First-principles data

We ran r2SCAN meta-GGA on Mg₃CdS₄ (P4̄3m, no. 215) and found that its atomic volume is 23.3 Å³/atom.
We ran r2SCAN meta-GGA on UNbN₂ (R3̄m, no. 166) and found that its atomic volume is 12.5 Å³/atom.
We ran r2SCAN meta-GGA on Na₂BiRuO₆ (R3̄, no. 148) and found that its atomic volume is 13.2 Å³/atom.
When Tl₂Ta₂O₇ (Fd3̄m, no. 227) is calculated with r2SCAN meta-GGA, the atomic volume is 13.6 Å³/atom.
When Ti6FeSb (P42/mnm) is calculated with r2SCAN meta-GGA, the atomic volume is 16.8 Å³/atom.
We ran PET-OMAD-S (machine-learned potential) on CaMg₂Bi₂ (P3̄m1, no. 164) (at 2 GPa) and found that its atomic volume is 28.0 Å³/atom. As measured, CaMg2Bi2 (P-3m1) at ambient pressure has a volume of 29.76 Å³/atom (diffraction).
When Ru₂RhAg (P3m1, no. 156) is calculated with r2SCAN meta-GGA, the atomic volume is 14.5 Å³/atom.
We ran PW91 on cubic zinc(II) selenide (+0.75% biaxial strain in the (001) plane) and found that its atomic volume is 23.7 Å³/atom. Measurements on unstrained ZnSe (F-43m) find a volume of 22.55 Å³/atom (diffraction).
We ran r2SCAN+rVV10 on Na2ZnI4 (I-42m) and found that its atomic volume is 42.3 Å³/atom.
When Rb2MnF4 (I4/mmm) is calculated with r2SCAN meta-GGA, the atomic volume is 17.7 Å³/atom.
When LaAg2In (Fm-3m) is calculated with DFT (PBE), the atomic volume is 23.8 Å³/atom. In the lab, it shows a volume of 22.90 Å³/atom (diffraction).
When CuAlSi2N4 (I-4) is calculated with r2SCANh, the atomic volume is 9.8 Å³/atom.
When CuIn₂Te₃Br (P1, no. 1) is calculated with r2SCAN+rVV10, the atomic volume is 32.9 Å³/atom.
We ran HSE06 hybrid DFT on Li₂Te (dilithium telluride) (F4̄3m, no. 216) and found that its atomic volume is 20.8 Å³/atom. As measured, Li2Te (Fm-3m) has a volume of 22.93 Å³/atom (diffraction).
We ran r2SCAN meta-GGA on Na₄Mn₄P₃N (P4mm, no. 99) and found that its atomic volume is 17.7 Å³/atom.
When MgCd2Te3 (I-4m2) is calculated with DFT (PBE), the atomic volume is 35.4 Å³/atom.
We ran r2SCAN meta-GGA on Fe₂V₂O₇ (P1̄, no. 2) and found that its atomic volume is 10.2 Å³/atom.
When cubic potassium cesium antimonide (at 3 GPa) is calculated with PET-OMat-S+D3(BJ) (machine-learned potential), the atomic volume is 33.9 Å³/atom.
When wurtzite ZnS (P63mc) (+1% biaxial strain in the (0001) plane) is calculated with DFT-LDA, the atomic volume is 18.9 Å³/atom. Experimentally, unstrained ZnS (P63mc) has a volume of 19.81 Å³/atom (diffraction).
We ran r2SCAN+U+rVV10 on FeO(OH)·H₂O (P2₁, no. 4) and found that its atomic volume is 7.4 Å³/atom.
When Pb (Fm-3m) is calculated with r2SCAN+rVV10, the atomic volume is 30.4 Å³/atom. When it is measured, the volume is 30.32 Å³/atom (diffraction).
When RbLiHfTe₃ (P2₁/m, no. 11) is calculated with r2SCAN+rVV10, the atomic volume is 32.0 Å³/atom.
We ran DFT (PBEsol) on TaNb₂B₆ (R3̄m, no. 166) and found that its atomic volume is 9.1 Å³/atom.
When perovskite KMgF3 (Pm-3m) is calculated with DFT (PBEsol), the atomic volume is 12.7 Å³/atom. In experiments on it, the volume is 12.70 Å³/atom (diffraction).
When YAgCr₂O₈ (I4̄, no. 82) is calculated with r2SCAN meta-GGA, the atomic volume is 12.0 Å³/atom.
When Hg₃Te₂I₂ (Pmmn, no. 59) (no spin) is calculated with r2SCAN+rVV10, the atomic volume is 36.0 Å³/atom. When Hg3Te2I2 (C2/c) is measured, the volume is 34.77 Å³/atom (diffraction).
When omega-phase titanium (-0.5% biaxial strain in the (0001) plane) is calculated with MEAM (force field), the atomic volume is 17.6 Å³/atom. Experimentally, unstrained Ti (P63/mmc) has a volume of 17.66 Å³/atom (diffraction).
We ran DFT (PBEsol) on Cd₄Te₃Se (P4̄3m, no. 215) and found that its atomic volume is 32.7 Å³/atom.
We ran r2SCAN meta-GGA on YRuSi (P4/nmm) (no spin) and found that its atomic volume is 19.2 Å³/atom.
We ran DFT (PBE) on MoBe₂C₂ (P3̄m1, no. 164) and found that its atomic volume is 8.2 Å³/atom.
When TaNbC2 (P4/mmm) is calculated with DFT (PBE), the atomic volume is 11.2 Å³/atom.
We ran SCAN on cubic BAs (F-43m) (+3% uniaxial strain along [111]) and found that its atomic volume is 14.0 Å³/atom. As measured, unstrained BAs (F-43m) has a volume of 13.63 Å³/atom (diffraction).